First-principles data

With DFT (r2SCAN), we obtain for BaLaCu2As2 in P-3m1 a mean atomic volume of 23.2 Å^3/atom. With DFT (r2SCAN), we obtain for CsLiFeS$_{2}$ in Cmme a mean atomic volume of 23.4 Å^3/atom. With r²SCAN+rVV10, we obtain for cadmium telluride in I$\bar{4}$3d a mean atomic volume of 33.4 Å^3/atom. In experiments on CdTe (F-43m), the volume is 34.01 Å³/atom (diffraction). Calculations on Sr$_{2}$Ni$_{3}$CuSb$_{4}$ in P$\bar{4}$m2 with DFT (r2SCAN) yield a mean atomic volume of 21.0 Å^3/atom. Calculations on TiCuZn2 in F-43m with DFT (r2SCAN) yield a mean atomic volume of 13.6 Å^3/atom. With DFT (r2SCAN), we obtain for Na2LiCu3C6 in R32 a mean atomic volume of 18.3 Å^3/atom. Calculations on Ca$_{2}$Ta$_{15}$O$_{32}$ in R$\bar{3}$ with DFT (r2SCAN) yield a mean atomic volume of 12.6 Å^3/atom. With DFT-PBEsol, we obtain for In$_{2}$Ga$_{2}$PAs$_{3}$ in P3m1 (under an applied pressure of 2 GPa) a mean atomic volume of 24.0 Å^3/atom. With DFT (LDA), we obtain for Pb$_{2}$GeSn in P$\bar{4}$m2 a mean atomic volume of 33.7 Å^3/atom. With DFT-PBEsol, we obtain for K$_{4}$Pb$_{2}$Bi$_{3}$Sb in Cm a mean atomic volume of 42.0 Å^3/atom. With r²SCAN+rVV10, we obtain for PdPbI$_{6}$ in R$\bar{3}$m a mean atomic volume of 40.7 Å^3/atom. With SevenNet-l3i5 (machine-learned potential), we obtain for 312 MAX phase Ti$_{3}$C$_{2}$Ge ((0001)-plane biaxial strain: -0.8%) a mean atomic volume of 12.3 Å^3/atom.